First-principles data

| formula | space group | system | functional | remark | result | measured |
|---|---|---|---|---|---|---|
| Cs$_4$Au$_2$BiP | Amm2 | - | GGA-PBEsol | - | electron effective mass 0.47 m0 | - |
| dialuminum tritelluride | Cc | - | HSE06 | - | theoretical E$_g$ (direct) 2.31 eV; theoretical band gap in the presence of spin-orbit coupling 2.00 eV | Al2Te3 (hexagonal, P63mc): band gap 2.3 eV; Al2Te3 (phase not stated): band gap 2.5 eV |
| PbSi3O8 | P3221 | - | r²SCAN | - | bulk modulus B$_0$ 35 GPa | - |
| hcp elemental terbium | P6$_3$/mmc | - | r²SCAN | in its own antiferromagnetic order; 4f moments left out | magnetic moment per atom 0.0 μB per atom | saturation moment per atom 9.34 μB (hcp, 0 K) |
| LiYZnP$_2$ | P3m1 | - | r²SCAN | - | distance to the convex hull 31 meV per atom; cohesive energy 3.90 eV/atom; mass density 4.01 g/cm3 | - |
| hexagonal Na3P | P63/mmc | - | r²SCAN | - | pressure derivative of the band gap 110 meV/GPa; theoretical ∂E$_g$/∂(ln V) -3.01 eV; theoretical a$_V$ (lowest direct gap) -3.01 eV; inverse volume compressibility 27.3 GPa | bulk modulus 26.5 GPa (hexagonal Na3As-type, powder, 300 K, XRD pressure-volume data) |
| Na2Pb3PaSe6 | C2/m | - | r2SCAN+rVV10 | - | DOS effective mass m$_d$* of the conduction band 3.1 m0; effective density of states at the conduction band edge at 300 K 1.4e+20 cm^-3; E(next same-spin CB) − E(lowest CB) 0.02 eV; spin splitting between the conduction band edges 0.20 eV; hole density-of-states effective mass 16 m0; effective density of states for holes at T = 300 K 1.6e+21 cm^-3 | - |
| CaNi$_2$Sb$_2$ | P4/nmm | - | r²SCAN | - | intraband plasma frequency 4.22 eV; r.m.s. Fermi speed 4.86 ×10⁵ m/s; product of resistivity and mean free path 14.3 ×10⁻¹⁶ Ω m²; minimum plasma frequency 3.29 eV; largest principal plasma frequency 4.61 eV; ρλ product along the best axis 12.1 ×10⁻¹⁶ Ω m² | - |
| Zn$_3$Te$_2$Se | Cc | - | r²SCAN | no self-trapped carrier was found | self-trapping energy E$_{ST}$ of a hole 0.00 eV | - |
| Y$_5$Sc$_2$ | C2/c | - | r²SCAN | - | Y 4d orbital occupancy per atom 2.1; normalized first moment of the occupied Y 4d projected density of states about E$_F$ -1.01 eV; Sc 3d orbital occupancy per atom 1.7; normalized first moment of the occupied Sc 3d projected density of states about E$_F$ -0.84 eV | - |
| indium gallium zinc oxide | P2/m | Zn-vacancy pair (Zn$_{\mathrm{Ga}}$–V$_{\mathrm{Ga}}$), ordered arrangement of the alloy atoms | HSE06 | the host may rearrange around Zn_Ga–v_Ga(0) | spin magnetic moment in the 0 charge state 2 Bohr magnetons | - |
| Ru$_3$Ir$_2$Ni | P3m1 | (11$\bar{2}$0) facet, t$_{film}$ = 5.4 Å | r²SCAN | - | theoretical E$_{gap}$ 0.0 eV | - |
| CsGdW$_2$O$_8$ | P$\bar{3}$m1 | - | r²SCAN | - | W 5d orbital occupancy per atom 3.2; tungsten 5d band centre (filled states only, valence band top at zero) -3.11 eV; O 2p orbital occupancy per atom 4.8; oxygen 2p band centre (filled states only, valence band top at zero) -1.57 eV | - |
| BaAu$_2$P$_4$ | Fddd | (013) facet, P termination above P and BaAu$_2$, from the bulk band edges | r²SCAN | - | surface electron affinity (EA) 3.8 eV | - |
| CdPb$_2$O$_2$At$_2$ | C2/m | - | r2SCAN+rVV10 | - | theoretical E$_{gap}$ 2.2 eV | - |
| Al$_3$P$_2$As | P3m1 | - | LDA | - | bulk modulus B$_0$ 85 GPa | - |
| Y$_8$PTe$_3$Se$_3$ | R$\bar{3}$m | - | r2SCAN+rVV10 | - | electric field gradient (EFG) V$_{zz}$ at phosphorus nuclei -0.28 ×10²¹ V/m²; EFG asymmetry (P) 0.00; electric field gradient (EFG) V$_{zz}$ at tellurium nuclei 3.92 ×10²¹ V/m²; EFG asymmetry (Te) 0.71; electric field gradient (EFG) V$_{zz}$ at selenium nuclei 0.67 ×10²¹ V/m²; EFG asymmetry (Se) 0.75 | - |
| ordered AlP$_{0.5}$As$_{0.5}$ | R3m | - | r²SCAN | - | atomic volume 22 Å³/atom | - |
| demicheleite-(Cl) (BiSCl) | Pnma | - | r2SCAN+rVV10 and r2SCAN | - | electron polaron coupling constant α 2.62; e⁻ polaron binding energy 63 meV; electron polaron effective mass 1.4 m0; valence-band Fröhlich constant 2.46; polaronic binding energy of a hole 60 meV; effective mass of the hole polaron 1.2 m0 | - |
| vanadium aluminium carbide MAX phase | P6$_3$/mmc | - | r²SCAN | - | electronic density of states near the Fermi level (within about 0.4 eV) 0.526 states/eV per atom | - |
| Mn2FeSn | F-43m | (110) surface, 8.4 Å film | HSE06 | - | magnetic moment per atom 2.8 μB per atom | - |
| Rb2CdPH | P21/m | - | r2SCAN+rVV10 | - | shortest Cd–H distance 1.90 angstrom; shortest Cd–P distance 2.52 angstrom; shortest Rb–H distance 2.88 angstrom | - |
| Ba6AsTe2Br3 | C2/m | - | r2SCAN+rVV10 | - | average net Bader charge per Ba atom 1.29 e; average net Bader charge per As atom -1.96 e; average net Bader charge per Te atom -1.50 e; average net Bader charge per Br atom -0.93 e | - |
| lanthanum copper oxysulfide | P4/nmm | substitutional N on the S site, in the growth limit that most favours this defect | r2SCAN with HSE06 band edges | further charges may be stable | defect formation energy at mid-gap 3.44 eV | - |